Cs2V4O9 in P42/m, at 600 K | r²SCAN+U | κL along a: 1.2 W/(m·K) | lattice contribution to the b-axis thermal conductivity: 1.2 W/(m·K) | κ_lat (c axis): 0.53 W/(m·K)
BiAsTeSe2 in R3m, at 300 K | r²SCAN+rVV10 | phonon thermal conductivity (κph): 1.4 W/(m·K) | κL (isotopically pure): 1.4 W/(m·K) | lattice contribution to the thermal conductivity with 100 nm grains: 1.1 W/(m·K) | lattice heat diffusivity: 0.98 mm²/s | heat capacity at constant volume (Cv): 1.46 MJ/(m³ K) | mode-heat-capacity-weighted average anharmonic linewidth as a percentage of frequency: 5.7
δ-GeS2 in I41/acd, at 600 K | r²SCAN+rVV10 | κL along a: 0.93 W/(m·K) | lattice contribution to the b-axis thermal conductivity: 0.93 W/(m·K) | κ_lat (c axis): 1.2 W/(m·K)
Li3GdP2 in No. 164, absolute temperature 300 K | DFT-r2SCAN | κL along a: 4.3 W/(m·K) | lattice contribution to the b-axis thermal conductivity: 4.3 W/(m·K) | κ_lat (c axis): 3.8 W/(m·K)
Zn2(SO3)(SO4) in No. 2, absolute temperature 300 K | DFT-r2SCAN | phonon thermal conductivity (κph): 1.7 W/(m·K) | κL (isotopically pure): 1.7 W/(m·K) | lattice contribution to the thermal conductivity with 100 nm grains: 1.4 W/(m·K) | lattice heat diffusivity: 0.73 mm²/s | heat capacity at constant volume (Cv): 2.30 MJ/(m³ K) | mode-heat-capacity-weighted average anharmonic linewidth as a percentage of frequency: 4.7
La2PN in No. 13, absolute temperature 300 K | DFT-r2SCAN | phonon thermal conductivity (κph): 3.3 W/(m·K) | κL (isotopically pure): 3.3 W/(m·K) | lattice contribution to the thermal conductivity with 100 nm grains: 2.1 W/(m·K) | lattice heat diffusivity: 2.1 mm²/s | heat capacity at constant volume (Cv): 1.54 MJ/(m³ K) | mode-heat-capacity-weighted average anharmonic linewidth as a percentage of frequency: 2.3
Sr5Sb3F in No. 140, absolute temperature 600 K | r²SCAN+rVV10 | κL along a: 0.54 W/(m·K) | lattice contribution to the b-axis thermal conductivity: 0.54 W/(m·K) | κ_lat (c axis): 0.53 W/(m·K)
Mg3Cr2Si3O12 garnet, absolute temperature 300 K | r²SCAN+U | phonon thermal conductivity (κph): 2.2 W/(m·K) | κL (isotopically pure): 2.3 W/(m·K) | lattice contribution to the thermal conductivity with 100 nm grains: 2.1 W/(m·K) | lattice heat diffusivity: 0.75 mm²/s | heat capacity at constant volume (Cv): 2.87 MJ/(m³ K) | mode-heat-capacity-weighted average anharmonic linewidth as a percentage of frequency: 5.7
Zr2Ru3Sb2 in No. 160, absolute temperature 600 K | DFT-r2SCAN | phonon thermal conductivity (κph): 5.6 W/(m·K) | κL (isotopically pure): 5.8 W/(m·K) | lattice contribution to the thermal conductivity with 100 nm grains: 4.4 W/(m·K) | lattice heat diffusivity: 2.5 mm²/s | heat capacity at constant volume (Cv): 2.22 MJ/(m³ K) | mode-heat-capacity-weighted average anharmonic linewidth as a percentage of frequency: 0.86
BaGd2O4 in No. 227, absolute temperature 600 K | DFT-r2SCAN | phonon thermal conductivity (κph): 4.1 W/(m·K) | κL (isotopically pure): 4.1 W/(m·K) | lattice contribution to the thermal conductivity with 100 nm grains: 2.7 W/(m·K) | lattice heat diffusivity: 1.9 mm²/s | heat capacity at constant volume (Cv): 2.17 MJ/(m³ K) | mode-heat-capacity-weighted average anharmonic linewidth as a percentage of frequency: 5.9
NiPt2Se6 in C2/m, at 600 K | r²SCAN+rVV10 | phonon thermal conductivity (κph): 13 W/(m·K) | κL (isotopically pure): 13 W/(m·K) | lattice contribution to the thermal conductivity with 100 nm grains: 7.1 W/(m·K) | lattice heat diffusivity: 6.7 mm²/s | heat capacity at constant volume (Cv): 1.88 MJ/(m³ K) | mode-heat-capacity-weighted average anharmonic linewidth as a percentage of frequency: 1.4
Au2SeS in No. 8, absolute temperature 300 K | r²SCAN+rVV10 | phonon thermal conductivity (κph): 9.1 W/(m·K) | κL (isotopically pure): 9.2 W/(m·K) | lattice contribution to the thermal conductivity with 100 nm grains: 6.0 W/(m·K) | lattice heat diffusivity: 5.3 mm²/s | heat capacity at constant volume (Cv): 1.72 MJ/(m³ K) | mode-heat-capacity-weighted average anharmonic linewidth as a percentage of frequency: 0.62
BaPtV2O8 in No. 147, absolute temperature 600 K | DFT-r2SCAN | κL along a: 1.5 W/(m·K) | lattice contribution to the b-axis thermal conductivity: 1.5 W/(m·K) | κ_lat (c axis): 1.2 W/(m·K)
hexagonal zinc telluride in No. 186, absolute temperature 300 K | r²SCAN+rVV10 | κL along a: 17 W/(m·K) | lattice contribution to the b-axis thermal conductivity: 17 W/(m·K) | κ_lat (c axis): 17 W/(m·K); vs expt.: ZnTe (F-43m): thermal conductivity 18 W/(m K) (300 K); ZnTe (cubic, F-43m): thermal conductivity 0.18 W/(cm K) (300 K)
Bi2W2O9 in No. 60, absolute temperature 300 K | DFT-r2SCAN | phonon thermal conductivity (κph): 2.0 W/(m·K) | κL (isotopically pure): 2.0 W/(m·K) | lattice contribution to the thermal conductivity with 100 nm grains: 1.9 W/(m·K) | lattice heat diffusivity: 0.85 mm²/s | heat capacity at constant volume (Cv): 2.35 MJ/(m³ K) | mode-heat-capacity-weighted average anharmonic linewidth as a percentage of frequency: 3.5
perovskite LaErO3, absolute temperature 300 K | DFT-r2SCAN | phonon thermal conductivity (κph): 2.3 W/(m·K) | κL (isotopically pure): 2.3 W/(m·K) | lattice contribution to the thermal conductivity with 100 nm grains: 1.8 W/(m·K) | lattice heat diffusivity: 0.98 mm²/s | heat capacity at constant volume (Cv): 2.34 MJ/(m³ K) | mode-heat-capacity-weighted average anharmonic linewidth as a percentage of frequency: 5.2
SrMnSeO6 in No. 149, absolute temperature 300 K | r²SCAN+U | phonon thermal conductivity (κph): 11 W/(m·K) | κL (isotopically pure): 11 W/(m·K) | lattice contribution to the thermal conductivity with 100 nm grains: 7.9 W/(m·K) | lattice heat diffusivity: 4.8 mm²/s | heat capacity at constant volume (Cv): 2.35 MJ/(m³ K) | mode-heat-capacity-weighted average anharmonic linewidth as a percentage of frequency: 0.82
BaSrMgSbP in No. 36, absolute temperature 300 K | r²SCAN+rVV10 | phonon thermal conductivity (κph): 2.8 W/(m·K) | κL (isotopically pure): 2.9 W/(m·K) | lattice contribution to the thermal conductivity with 100 nm grains: 1.9 W/(m·K) | lattice heat diffusivity: 2.3 mm²/s | heat capacity at constant volume (Cv): 1.23 MJ/(m³ K) | mode-heat-capacity-weighted average anharmonic linewidth as a percentage of frequency: 1.3
Ba2P2S6 in P21/c, at 300 K | r²SCAN+rVV10 | phonon thermal conductivity (κph): 1.4 W/(m·K) | κL (isotopically pure): 1.4 W/(m·K) | lattice contribution to the thermal conductivity with 100 nm grains: 0.96 W/(m·K) | lattice heat diffusivity: 1.0 mm²/s | heat capacity at constant volume (Cv): 1.41 MJ/(m³ K) | mode-heat-capacity-weighted average anharmonic linewidth as a percentage of frequency: 2.3
gamma-gallium selenide in No. 160, absolute temperature 600 K | r²SCAN+rVV10 | κL along a: 11 W/(m·K) | lattice contribution to the b-axis thermal conductivity: 11 W/(m·K) | κ_lat (c axis): 0.91 W/(m·K)
AgInSiSe4 in No. 82, absolute temperature 600 K | r²SCAN+rVV10 | κL along a: 1.0 W/(m·K) | lattice contribution to the b-axis thermal conductivity: 1.0 W/(m·K) | κ_lat (c axis): 0.89 W/(m·K)
AlSnO(BO3) in No. 62, absolute temperature 300 K | DFT-r2SCAN | phonon thermal conductivity (κph): 7.6 W/(m·K) | κL (isotopically pure): 7.7 W/(m·K) | lattice contribution to the thermal conductivity with 100 nm grains: 4.5 W/(m·K) | lattice heat diffusivity: 3.2 mm²/s | heat capacity at constant volume (Cv): 2.34 MJ/(m³ K) | mode-heat-capacity-weighted average anharmonic linewidth as a percentage of frequency: 1.3
Au3ScO6 in No. 2, absolute temperature 600 K | DFT-r2SCAN | phonon thermal conductivity (κph): 4.6 W/(m·K) | κL (isotopically pure): 4.6 W/(m·K) | lattice contribution to the thermal conductivity with 100 nm grains: 3.7 W/(m·K) | lattice heat diffusivity: 1.6 mm²/s | heat capacity at constant volume (Cv): 2.83 MJ/(m³ K) | mode-heat-capacity-weighted average anharmonic linewidth as a percentage of frequency: 3.5
Al7BN8 in No. 8, absolute temperature 300 K | DFT-r2SCAN | phonon thermal conductivity (κph): 51 W/(m·K) | κL (isotopically pure): 51 W/(m·K) | lattice contribution to the thermal conductivity with 100 nm grains: 23 W/(m·K) | lattice heat diffusivity: 21 mm²/s | heat capacity at constant volume (Cv): 2.47 MJ/(m³ K) | mode-heat-capacity-weighted average anharmonic linewidth as a percentage of frequency: 0.58